## Ni2AuAl3 in P4/mmm, no. 123
r²SCAN results
density of states at the Fermi level with spin-orbit coupling: 0.30 per eV per atom

## YH2 on SiGe(001)
r2SCAN with HSE06 band edges results
remark: this method failed its lab check
φBn: 0.25 eV
φBp: 0.78 eV

## Cu12ZnAl3 in P4/mmm, no. 123
r²SCAN results
λ at the reflectance dip: 520 nm
reflectivity at the dip: 39 %

## cotunnite-type calcium fluoride, temperature: 300 K
r²SCAN results
median heat-carrier MFP: 3.9 nm
median heat-carrier speed: 3.0 km/s
κ-weighted median phonon relaxation time: 1.3 ps

## Mn2P2S7 in C2, no. 5
r2SCAN shifted to the HSE06 gap results
RI at 589 nm (vibration direction 37° from a): 2.39
b-axis refractive index at 589 nm: 2.40
index of refraction at 589 nm for light polarized 20° from the c-axis: 2.45

## NbOCl2Br in C2/m, no. 12, at 8 GPa
r²SCAN results
theoretical E_gap: 2.20 eV

## C2H6Hg in P21/c, no. 14, at 0.5 GPa
r2SCAN+rVV10 results
average electron effective mass: 0.95 mₑ

## AgNbS3 in Cmcm, at 300 K
r²SCAN results
median group speed of heat-carrying modes in the direction of poorest heat conduction: 1.6 km/s
median phonon lifetime (heat-carrying modes, minimum-κ direction): 8.8 ps

## K2Cu2GeS4 in P2/c, no. 13
r²SCAN results
√⟨u²⟩ per Cartesian component for K at 298 K: 0.154 Å
√⟨u²⟩ per Cartesian component for Cu at 298 K: 0.156 Å
√⟨u²⟩ per Cartesian component for Ge at 298 K: 0.101 Å
√⟨u²⟩ per Cartesian component for S at 298 K: 0.115 Å

## Sr2MgSe3 in P-3m1, no. 164, at the lattice parameters of Sr2MgS3
TASK results
theoretical E_gap: 3.23 eV

## In4Ga2P3As3 in P3m1, at 2 GPa
PBEsol results
lowest q = 0 optical phonon frequency ν_opt (minus sign if imaginary): 29.30 1/cm

## Hf4VZn3 in P4/mmm, no. 123
r²SCAN results
K0: 125 GPa

## Y2Fe4Co13 in R3m
r2SCAN + spin-orbit coupling results
μ₀M_spin: 1.53 T

## MgZnSe2 in R3m, no. 160
GW (G₀W₀@r2SCAN) results
theoretical smallest direct gap: 3.35 eV
QP renormalization factor Z_VBM: 0.78
Z_CBM: 0.81
theoretical energy gap including spin-orbit interaction: 3.24 eV
theoretical direct band gap with SOC: 3.24 eV

## hexagonal iron germanide, -2.4% [1-100] uniaxial strain
r²SCAN results
theoretical E_gap: 0.00 eV
observed: unstrained FeGe (hexagonal kagome (CoSn type), P6/mmm): band gap 0 eV (metallic, no gap)

## SrAg6Zn2 in P4/mmm
r²SCAN results
remark: metallic, and in good metals electrons carry most of the heat
bulk-to-shear modulus ratio: 2.92
longitudinal speed of sound: 3.59 km/s
sound velocity vT (shear mode): 1.74 km/s
mean sound velocity vm: 1.95 km/s
Debye temperature θD: 216 K
minimal lattice thermal conductivity (k_min): 0.54 W/m-K

## Y4InTe3 in Cmmm
r2SCAN+rVV10 results
stiffness coefficient c11: 104 GPa
stiffness coefficient c12: 14.9 GPa
stiffness coefficient c13: 66.0 GPa
stiffness coefficient c22: 144 GPa
stiffness coefficient c23: 20.6 GPa
stiffness coefficient c33: 90.0 GPa

## Sr3Ce2PaN6 in C2/m, no. 12
r²SCAN results
plasma energy: 0.55 eV
root-mean-square Fermi velocity: 0.54 ×10⁵ m/s
λ × ρ0: 97.7 ×10⁻¹⁶ Ω m²
lowest Drude plasma frequency: 0.54 eV
largest principal plasma frequency: 0.57 eV
electrical resistivity times electron mean free path (ρ·λ) for transport along the best axis: 91.0 ×10⁻¹⁶ Ω m²

## Sr5O4 in I4/m
PBEsol results
isotropic shear modulus μ (Hill approximation): 42.83 GPa
Young's modulus (Voigt–Reuss–Hill average): 104.8 GPa
elastic tensor component C11: 113.8 GPa
elastic tensor component C12: 34.10 GPa
elastic tensor component C13: 39.04 GPa
elastic tensor component C33: 115.8 GPa

## BaPdS2 in Cmcm
r2SCAN+rVV10 results
largest phonon frequency in the Brillouin zone: 343 1/cm
mean phonon frequency: 172 1/cm
equivalent Debye temperature for the first phonon frequency moment: 330 K
maximum phonon gap width Δω_max: 0 1/cm
zero-point energy: 31.9 meV per atom
specific heat at constant volume at 298 K: 0.302 J g⁻¹ K⁻¹

## SiC3 in P42/nmc
r²SCAN results
K0: 145 GPa

## V2ReS6 in Cm, -0.75% uniaxial strain along [010]
HSE06+D3(BJ) results
electronic density of states near the Fermi level (within about 0.2 eV): 0.320 states/eV per atom

## Li2GeTeO6 in R3, no. 146
r²SCAN results
distance to the convex hull: 0.0 meV per atom
cohesive energy of the solid: 4.38 eV atom⁻¹
theoretical density: 4.96 g/cc
ΔHf (incl. SOC): -1.733 eV atom⁻¹

## Al4AsSb3 in Pmm2, no. 25
rMS-RPBEl results
remark: doubtful
hole conductivity effective mass (directional harmonic mean): 0.218 mₑ

## ZrFe4Au in F-43m, no. 216, -1% biaxial strain parallel to (001)
PBEsol results
lowest q = 0 optical phonon frequency ν_opt (minus sign if imaginary): 123.7 1/cm

## ThCr2Si2-type SrCo2Si2, dilute B at the Si position
r²SCAN results
enthalpy of solution at saturation: 0.37 eV
change in volume on solute incorporation: -5.0 Å³ per solute atom

## BaSrAgZn in Amm2, no. 38
r²SCAN results
size of the Sr NMR quadrupolar coupling CQ: 15.9 MHz
Sr NQR frequency ν_NQR (highest line): 2.51 MHz
silver electric field gradient (Vzz): -6.50 ×10²¹ V/m²
Ag quadrupolar asymmetry parameter ηQ: 0.30
zinc electric field gradient (Vzz): 3.46 ×10²¹ V/m²
Zn quadrupolar asymmetry parameter ηQ: 0.02

## MgCd2O3 in Cc, no. 9
HSE06 results
theoretical E_gap: 2.01 eV

## Lu2TiO5 in Pnma, no. 62, (210) surface plane, terminated by 4 O, with O beneath, from the bulk band edges
r²SCAN results
E_vac − E_VBM: 6.57 eV

## Cs2Li2BaBr6 in C2/m
r2SCAN+rVV10 results
distance to the convex hull: 88 meV per atom
cohesive energy of the solid: 3.44 eV atom⁻¹
theoretical density: 3.51 g/cc

## NaMg(SO4)F·2H2O in P21/m, no. 11, conduction electrons
r2SCAN + spin-orbit coupling results
maximum PF/τ at 300 K: 3.0 ×10¹⁰ W/(m K² s)
maximum PF/τ at 600 K: 8.4 ×10¹⁰ W/(m K² s)
maximum PF/τ at 900 K: 15 ×10¹⁰ W/(m K² s)

## YMgO(BO3) in Pnma, no. 62
r²SCAN results
√⟨u²⟩ per Cartesian component for Y at 298 K: 0.067 Å
√⟨u²⟩ per Cartesian component for Mg at 298 K: 0.101 Å
√⟨u²⟩ per Cartesian component for B at 298 K: 0.079 Å
√⟨u²⟩ per Cartesian component for O at 298 K: 0.092 Å